First-principles data

At the HSE06 level, a (100) surface slab of ZnHgS<sub>2</sub> (slab thickness of about 10 Å, indexed in the ordered cell, S atoms nearest the surface replaced with Te) shows a calculated energy gap of 2.2 eV.
According to HSE06, SnCu<sub>4</sub> (I4/m) ((001) biaxial strain, ε = +1.6%) has a calculated energy gap of 0.0 eV.
At the r²SCAN level, GaAl<sub>6</sub>ScN<sub>8</sub> (P3m1) shows a calculated energy gap of 3.1 eV.
At the TM level, NbTaSi<sub>2</sub>C<sub>4</sub> (P3m1) ((10-10) biaxial strain, ε = -3%) shows a calculated energy gap of 0.0 eV.
According to r²SCAN, Mo<sub>4</sub>Nd<sub>2</sub>LiRbO<sub>16</sub> (C2/c) (remark: 4f levels left out) has a calculated energy gap of 3.7 eV.
According to HSE06, Sr<sub>2</sub>CN<sub>2</sub>BrCl (Cm) has a calculated energy gap of 5.3 eV.
At the r²SCAN level, BiHf<sub>3</sub> (Cmcm) shows a calculated energy gap of 0.0 eV.
At the HSE06 level, Zn<sub>2</sub>BeCdS<sub>4</sub> (I-42m) shows a calculated energy gap of 3.5 eV.
Experimentally, unstrained MgTe (phase not stated) has a band gap of 3.49 eV. At the LDA level, MgTe (R-3m) (uniaxial strain ∥ [11-20]: -1%) shows a calculated energy gap of 1.9 eV.
In experiments on CdSnP2 (I-42d), the band gap is 1.17 eV. According to DD-r2SCANH with spin-orbit coupling, chalcopyrite CdSnP2 (I-42d) has a calculated energy gap of 1.2 eV.
At the HSE06 level, GaAgCa<sub>2</sub>F<sub>8</sub> (Cmmm) shows a calculated energy gap of 4.5 eV.
At the HSE06 level, MgMnO3 (R-3) (remark: not the ground state) shows a calculated energy gap of 4.0 eV.
According to HSE06, Lu3ScSb4 (Pm-3m) (+3% uniaxial strain along [111]) has a calculated energy gap of 0.0 eV.
According to r²SCAN, Ga<sub>3</sub>RhCo<sub>2</sub> (P4/mmm) has a calculated energy gap of 0.0 eV.
According to HSE06, K2TaF7 (Pnma) has a calculated energy gap of 8.0 eV.
Experimentally, Cr2MnO4 (Fd-3m) has a band gap of 2.5 eV (single crystal, 10 K, optical conductivity onset from reflectivity). According to GW (G0W0 from r2SCAN), manganochromite (Cr<sub>2</sub>MnO<sub>4</sub>) has a calculated energy gap of 3.6 eV.